formula, symmetry, case, method, remark, result, experimental value
hexagonal YPtPdIn, P6_3mc, "neutral Pd vacancy, 32-atom cell, from the pure elements", PET-MAD-S 1.6 (machine-learned potential), -, formation energy 1.41 eV, -
tetragonal Ba4Hf3O10, I4/mmm, at 4 GPa, OFR2, -, volume 14.7 Å^3/atom, -
trigonal InSiO3, P-31m, -1% uniaxial strain along [1-100], evGW0@r2SCAN, -, computed min. direct gap 4.616 eV, -
orthorhombic Nd2USe5, Pnma, -, r2SCAN+rVV10, -, formation energy from the elements -1.99 eV atom⁻¹, -
Na2SiSeO6, R3, +2.25% biaxial strain in the (11-20) plane, G0W0+BSE, -, binding energy of the first direct exciton 1.511 eV; energy of the lowest optically active exciton 5.051 eV; n_BSE(589 nm) 1.807, -
CaMg4Au5, P4/mmm, -, DFT (r2SCAN), -, nearest-neighbour Mg–Au distance 2.82 Å; nearest-neighbour Ca–Au distance 3.12 Å, -
monoclinic Ba2Ta6O15(TeO3)2 (20-1) surface, C2/m, "terminated by a half-occupied layer of O, with O beneath", DFT (r2SCAN), -, γ_surf 0.88 J/m2, -
tetragonal ordered Sr4.5Ca0.5Si3, I4/m, -, DFT (r2SCAN), -, Fermi-level density of states 0.21 per eV per atom, -
rhombohedral SrHf(BO3)2, R-3, at 600 K, DFT (r2SCAN), -, median phonon MFP for thermal transport 10 nm; median speed of heat-carrying phonons 2.7 km s⁻¹; median phonon lifetime (heat-carrying modes) 3.1 ps, -
monoclinic C3H5ClN2O, P2_1/c, -, r2SCAN+rVV10, -, electron m* (∥ b) 1.6 m_e; electron effective mass at 5° from the normal to the ab plane 2.5 m_e; electron m* at 5° relative to the a axis 4.6 m_e, -
tetragonal CaScCu2, P4/mmm, -, DFT (r2SCAN), -, shear modulus μ 27.1 GPa; elastic modulus 70.4 GPa; negative ratio of transverse to axial strain 0.30; mass per unit volume 4.54 g/cc; bulk modulus 58.9 GPa; A^U 0.17, -
orthorhombic AgMg2F5, Cmcm, -, DFT (r2SCAN), -, volume 13.7 Å^3/atom, -
hexagonal Tm3CuSiS7, P6_3, -, DFT (r2SCAN), -, conduction-band effective mass 0.84 m_e, -
half-Heusler LuNiBi, F-43m, -, HSE06 with spin–orbit coupling, -, intrinsic carrier concentration at 300 K 4.4e+18 cm⁻³; intrinsic carrier concentration at 600 K 2.4e+19 cm⁻³; intrinsic carrier concentration at 900 K 5.5e+19 cm⁻³, -
amorphous Sn38In37Ge19Al6 oxide, -, -, DFT (r2SCAN), a learned potential made the glass, static relative permittivity εr 13.6, -
Pnma LaScO3 (100) with a R-3c Zr3O (10-11) overlayer, -, -, r2SCAN+rVV10 with HSE06 band edges, this method failed a lab check: a barrier's change between two metals on one substrate, barrier height ΦBn 1.51 eV; barrier height ΦBp 4.33 eV, -
SnSSe, P63mc, "sheet, 2 layers", r2SCAN+D3(BJ), -, cleavage energy 0.30 J/m2, -
CsAtF2, R-3m, -, DFT (r2SCAN), -, electric field gradient Vzz at F 14.3 ×10²¹ V/m²; asymmetry parameter of the electric field gradient at F 0.00, -
rhombohedral NaScS2, R-3m, at 600 K, DFT (r2SCAN), -, intragrain lattice thermal conductivity along a for a grain size of 100 nm 3.3 W m⁻¹ K⁻¹; κL along b in a single 100 nm grain 3.3 W m⁻¹ K⁻¹; lattice contribution to the thermal conductivity along c within one grain of size 100 nm 1.2 W m⁻¹ K⁻¹, -
(NH4)4Rh(NO3)Cl6, R32, -, r2SCAN+rVV10, -, average Bader charge of Rh 1.02 e; average Bader charge of O -0.59 e; average Bader charge of N -0.75 e; average Bader charge of H 0.50 e; average Bader charge of Cl -0.58 e, -
orthorhombic Sc3Se2S, Immm, +2% uniaxial strain along [001], DFT (r2SCAN), -, softest optical mode frequency at q = 0 (negative if unstable) 97.43 1/cm, -
Ba2Cu7Al12, P-6, -, DFT (r2SCAN), -, "ħω_p (intraband, unscreened) 3.81 eV; minimum unscreened plasma energy over polarizations 2.99 eV; lowest plasmon excitation energy 12.72 eV; localised surface plasmon Q factor (−ε1/ε2) for 633 nm light 0.27; solar energy absorption of an opaque layer 31 %; T_vis of a 10 nm film 16 %", -
D019 MoCo3, -, -, DFT (LDA), doubtful, volume 10.8 Å^3/atom, volume 11.69 Å³/atom (diffraction)
CF4 phase II, -, at 1 GPa, rev-vdW-DF2, -, computed energy band gap 9.44 eV, -